Calculated properties

Within r2SCAN, NiRh3Ir12 [P4/mmm] is found to have a ΔHf of 0.01 eV per atom.

cubic Hf6ScN8 [No. 225] was studied in r2SCAN+rVV10, where its shear modulus μ equals 189 GPa and its E-modulus equals 457 GPa.

X2-Lu2SiO5 (at a temperature of 600 K) was studied in r2SCAN, where its κph equals 2.0 W/(m K), its lattice thermal conductivity without isotope scattering equals 2.0 W/(m K), its κph with boundary scattering for 100 nm grains equals 1.7 W/(m K), its phonon thermal diffusivity Dph equals 0.68 mm²/s, its volumetric specific heat at constant volume equals 2.91 MJ/(m³ K) and its specific-heat-weighted anharmonic phonon linewidth in percent of frequency equals 3.9.

trigonal Mn8MoTa3 [No. 156] was studied in r2SCAN, where its Drude plasma energy ħΩ_p equals 1.52 eV, its Fermi velocity vF (rms) equals 1.36 ×10⁵ m/s, its ρλ equals 31.6 ×10⁻¹⁶ Ω m², its smallest principal plasma frequency equals 1.37 eV, its ωp,max equals 1.76 eV and its resistivity scaling figure of merit ρλ for the best axis equals 24.3 ×10⁻¹⁶ Ω m².

Within r2SCAN+rVV10, GeAsSe [Pnna] is found to have a volume of 25.7 Å³/atom. In the lab, it shows a volume of 24.94 Å³/atom (diffraction).

tetragonal Al2Rh2La [No. 129] was studied in r2SCAN, where its Drude plasma energy ħΩ_p equals 3.75 eV, its Fermi velocity vF (rms) equals 4.79 ×10⁵ m/s, its ρλ equals 17.3 ×10⁻¹⁶ Ω m², its smallest principal plasma frequency equals 2.94 eV, its ωp,max equals 4.10 eV and its resistivity scaling figure of merit ρλ for the best axis equals 14.4 ×10⁻¹⁶ Ω m².

monoclinic As2Te2Se [No. 4] (temperature: 600, bands: hse06, carriers: electrons, doping: 19) was studied in strained cells' stresses (r2SCAN+rVV10), where its longitudinal elastic modulus (AMSET input) equals 37 GPa.

hexagonal SnAuZr4C2 [No. 187] was studied in r2SCAN, where its local magnetic moment on Au equals 0.04 Bohr magnetons.